{"formula": "TiVC", "sg": "P3m1", "xc": "r2SCAN meta-GGA", "fractional change in magnetic moment per fractional change in volume": 3.04, "bulk modulus [GPa]": 180}
{"formula": "IrCuB", "sg": "Fdd2", "xc": "r2SCAN meta-GGA", "elastic constant C11 [GPa]": 287, "elastic constant C12 [GPa]": 112, "elastic constant C13 [GPa]": 190, "elastic constant C22 [GPa]": 296, "elastic constant C23 [GPa]": 161, "elastic constant C33 [GPa]": 348}
{"formula": "Ba3AlS4Br", "sg": "Pnma", "xc": "r2SCAN+rVV10", "Vzz at the Al nucleus [×10²¹ V/m²]": -1.00, "Al quadrupolar asymmetry parameter ηQ": 0.19, "absolute value of eQV_zz/h at the aluminum nucleus [MHz]": 3.54, "highest NQR transition frequency for Al [MHz]": 1.06, "Vzz at the Br nucleus [×10²¹ V/m²]": 4.50, "Br quadrupolar asymmetry parameter ηQ": 0.85}
{"formula": "InNpBr4", "sg": "C2/c", "xc": "r2SCAN+U", "Vzz at the In nucleus [×10²¹ V/m²]": -1.76, "In quadrupolar asymmetry parameter ηQ": 0.36, "absolute value of eQV_zz/h at the indium nucleus [MHz]": 32.8, "highest NQR transition frequency for In [MHz]": 5.41}
{"formula": "Sr8PtBi5", "sg": "I-4", "case": "neutral Pt antisite on the Bi site (site 1 of 2), relative to the pure elements, supercell of 28 atoms", "xc": "r2SCAN meta-GGA", "energy of formation [eV]": 0.71}
{"formula": "GaPSe4", "sg": "P-42c", "case": "pressurized to 1.5 GPa", "xc": "rVV10", "lowest Γ-point phonon frequency excluding acoustic modes (imaginary reported as negative) [1/cm]": 46.75}
{"formula": "Pt2Si", "sg": "Fm-3m", "xc": "GGA-PBEsol", "lowest Γ-point phonon frequency excluding acoustic modes (imaginary reported as negative) [1/cm]": 164.3}
{"formula": "MoGeO2", "sg": "R-3m", "case": "under uniaxial strain of -1% in the [11-20] direction", "xc": "GGA-PBEsol", "mean carrier speed at the Fermi energy [10⁵ m/s]": 6.232, "strain energy [meV/atom]": 0.644, "σ (uniaxial, tension positive) [GPa]": -2.047}
{"formula": "Sc2MgHf2", "sg": "P-3m1", "xc": "r2SCAN meta-GGA", "plasma frequency ωp [eV]": 2.51, "RMS Fermi velocity [×10⁵ m/s]": 3.05, "ρλ [×10⁻¹⁶ Ω m²]": 24.5, "minimum plasma energy ħω_p [eV]": 0.68, "ωp,max [eV]": 3.04, "product of resistivity and electron mean free path along the most favourable axis [×10⁻¹⁶ Ω m²]": 16.9}
{"formula": "Rb2CaHfTe4", "sg": "P2/m", "xc": "HSE06 hybrid DFT", "computed minimum vertical gap between the valence and conduction bands [eV]": 1.00, "computed fundamental gap including spin–orbit effects [eV]": 0.78, "computed direct gap Eg,dir with spin-orbit coupling included [eV]": 0.78}
{"formula": "CuPtTe4", "sg": "P2/m", "xc": "r2SCAN+rVV10", "mean Cu Bader volume [Å3]": 13.5, "mean Pt Bader volume [Å3]": 20.3, "mean Te Bader volume [Å3]": 30.4}
{"formula": "Ge3Si7", "sg": "Imm2", "case": "in the unit cell of Sn3Si7", "xc": "PET-MAD-S 1.6 (machine-learned potential)", "remark": "without LO-TO splitting", "highest Γ-point phonon frequency [1/cm]": 439, "experimental value": "Ge3Si7 (alloy, Fd-3m): highest zone-centre phonon = 499 cm⁻¹ (film, Raman)"}